C3Si5 [P-4m2] by PET-OMAD-S (machine-learned potential) => V/N 12.2 Å³ per atom
HgNiBr4 [R-3m] by r2SCAN+rVV10 => electron band mass 2.33 m₀
NbRhSi [Pnma] by r2SCAN => heat of formation -0.93 eV/atom
NbOS, two-dimensional structure, two layers, turned 180°, O over S by optB86b-vdW => mean density of states in a window of roughly ±0.2 eV centred on EF 1.196 states/eV per atom
wurtzite cadmium sulfide, at 2 GPa by PBEsol => V/N 24.1 Å³ per atom [expt.: CdS (P63mc) at ambient pressure: volume = 25.12 Å³/atom (diffraction)]
ordered K0.5Na0.5H [R-3m] by r2SCAN => heat of formation -0.26 eV/atom
KZn(SO4)F [P63] by r2SCAN => net magnetization 0.00 μ_B/atom
Cs2SnO2 [P21/c] by HSE06 => calculated bandgap energy 2.76 eV
Ta2W5Ru [P4/mmm], pair: Ta W by PET-MAD, in a cluster expansion on structures that the potential relaxed and DFT didn't (remark: or higher) => onset temperature of the fully disordered phase (ML-potential cluster expansion) 4000 K
LiNiPdF6 [P42nm] by r2SCAN => ρ_calc 4.71 g/cm^3, ΔE vs. competing phases 15 meV atom⁻¹, E_coh 3.85 eV/atom
Ga6SeS5 [Cm], sheet, 2 layers by PET-OMat-S+D3(BJ) (machine-learned potential) => cleavage energy Ecl 0.29 J m⁻²
Ba(ClO4)Cl [Pmn21] by r2SCAN => net magnetization 0.00 μ_B/atom
SnI2 [Pmmn] by HSE06 => calculated bandgap energy 1.78 eV [expt.: SnI2 (C2/m): band gap = 2.4 eV]
ZrMoN2 [P-6m2] by LDA => heat of formation -1.30 eV/atom
Si12O23 [P21] by r2SCAN => ρ_calc 2.34 g/cm^3, ΔE vs. competing phases 39 meV atom⁻¹, E_coh 6.41 eV/atom
LiFe3PdP12 [R-3] by a learned potential, quasi-harmonic to first order, on a structure that the potential relaxed and DFT didn't => MLIP-predicted c-axis CTE at 300 K 6.7 10⁻⁶/K